| compound | symmetry | system | method | remark | result | expt. |
|---|---|---|---|---|---|---|
| GaPSe3S | P1 | - | r²SCAN+rVV10 | - | mean phonon frequency (Ga) 174 cm-1; mean phonon frequency (P) 380 cm-1; mean phonon frequency (Se) 143 cm-1; mean phonon frequency (S) 248 cm-1 | - |
| Sc4MgCaO8 | R3m | - | HSE06 | - | theoretical least direct gap 5.65 eV; theoretical band gap with spin-orbit coupling 5.65 eV | - |
| RhAsS | Pca2_1 | T = 600 K | r2SCAN | - | cubic forces at classical thermal displacements percent of harmonic 15; four phonon percent of heat carrying phonons scattering 4; tunnelling percent of conductivity 1 | - |
| Lu(NO3)(OH)2 | P21 | - | HSE06 | - | theoretical band gap 5.61 eV | - |
| NiMgGe2O6 | C2/c | - | r²SCAN+U | - | Neel temperature 8.1 K; mean field temperature 11 K; Curie Weiss temperature -0.91 K; magnon bandwidth 4.2 meV; fastest magnon speed 1.2 km/s; slowest magnon speed 0.66 km/s | - |
| (001) Pd2Ta surface | Immm | terminated by Pd over Ta | r2SCAN | - | tensile surface stress averaged over directions 2.7 N/m | - |
| 1L-magnesium hydroxide/1L-ZrSSe | - | - | HSE06 with r²SCAN's spin-orbit shift | unreliable, as it has next to no gap | theoretical lower sheet's gap 1.38 eV; theoretical upper sheet's gap 4.69 eV | - |
| thallium(0001) contact to single-layer α-In2Se3 (octahedral indium down) | - | - | r²SCAN+rVV10 | - | unrelaxed work of separation 0.624 J/m²; spacing 2.892 Å; work function of the contact 3.632 eV | - |
| Mn5B6 | Cmmm | - | phonons alone in PBEsol, with the spins held in order, at 300 K | - | phonon-limited mean free path of electrons at 300 K 3.2 nm; phonon-limited resistivity at 300 K 38.86 μΩ cm | - |
| TeO2 | Cmc21 | - | r²SCAN+rVV10 | - | formation energy -0.94 eV per atom | TeO2 (P43212): formation enthalpy -321.6 kJ/mol (combustion calorimetry) |
| AgRu4Nb3 | I4/mmm | - | TM | - | volume 15.5 Å³ per atom | - |
| Ti2CrGe6 | C222 | - | r2SCAN | - | states at the Fermi level 0.31 per eV per atom | - |